| Crystal | Space group | Case | experiment | Theory | Volume [Å³ per atom] |
|---|---|---|---|---|---|
| monoclinic ScBr4 | C2/m | - | - | r2SCAN+rVV10 | 35.7 |
| triclinic InSeCl7 | P1 | at 3 GPa | - | MACE-MPA-0+D3(BJ) (machine-learned potential) | 24.8 |
| tetragonal YPt2Si2 | P4/nmm | - | - | DFT-r2SCAN | 17.1 |
| GeSi2 | P2/m | - | - | PET-MAD-S 1.6 (machine-learned potential) | 21.0 |
| Tl2HfW3O12 | R-3m | - | - | DFT-r2SCAN | 15.6 |
| NiAl2S4 | P4122 | - | - | DFT-r2SCAN | 17.4 |
| rhombohedral ZrTeHBr | R3m | - | - | r2SCAN+D3(BJ) | 21.1 |
| tetragonal ZrAu | P4/mmm | - | - | DFT-r2SCAN | 19.6 |
| LaPbSbO6 | P312 | at 20 GPa | - | MACE-MPA-0+D3(BJ) (machine-learned potential) | 13.0 |
| tetragonal MgNi4P2 | P42/mnm | - | - | DFT-r2SCAN | 12.0 |
| orthorhombic CuZnVO4 | Cmcm | - | - | DFT-r2SCAN | 11.0 |
| tetragonal Y5Zn2Te | I4/mcm | - | - | DFT-r2SCAN | 26.4 |
| monoclinic La4W6O23F | Pc | - | - | DFT-HSE06 | 15.4 |
| orthorhombic Mg3Zr2Ti2 | Cmmm | - | - | DFT-r2SCAN | 21.4 |
| tetragonal NdOAt | P4/nmm | - | - | r2SCAN+D3(BJ) | 26.4 |
| tetragonal In2Al2SbAs3 | P-4m2 | -0.75% uniaxial strain along [001] | - | r2SCAN+SOC | 26.9 |
| MgZnO2 | P-4m2 | at 3 GPa | - | PET-OMAD-S (machine-learned potential) | 11.6 |
| tetragonal Ca2Cu3AgSb4 | P-4m2 | - | - | DFT-r2SCAN | 22.4 |
| monoclinic Cu2CdPtO4 | C2/m | - | - | r2SCAN+rVV10 | 13.2 |
| Ti5B2P | I4/mcm | - | - | DFT-r2SCAN | 12.9 |
| tetragonal Zr2Pd3Cu | P4mm | - | - | DFT-r2SCAN | 16.8 |
| tetragonal Cu2InAlS4 | I-42m | - | - | DFT-PBEsol | 19.3 |
| tetragonal Nb7Mo5 | P4/mmm | - | - | DFT-r2SCAN | 16.9 |
| orthorhombic Fr2PdPtH4 | Amm2 | - | - | DFT-PBEsol | 22.2 |
| tetragonal Al4PAs3 | P-4m2 | +2% biaxial strain in the (001) plane | - | DFT-PBEsol | 22.7 |
| trigonal Hf4Ga2CN | P-3m1 | - | - | DFT-PBEsol | 15.5 |
| orthorhombic BaIn | Cmmm | - | - | DFT-r2SCAN | 37.8 |
| trigonal Li3MnAl2NbO7 | P3m1 | - | - | r2SCAN+U | 9.0 |
| monoclinic C8H4As2 | P21/c | at 1.5 GPa | - | rVV10 | 13.2 |
| triclinic K4MnMo3O12 | P-1 | - | - | r2SCAN+U | 17.7 |
| Zn2SiO4-V | Imma | -1.5% biaxial strain in the (001) plane | unstrained Zn2SiO4 (Imma): volume 9.90 Å³/atom (diffraction) | rigid-ion Morse (force field) | 9.4 |
| YScSi2O7 | C2/m | random-alloy phase | - | DFT-r2SCAN | 12.2 |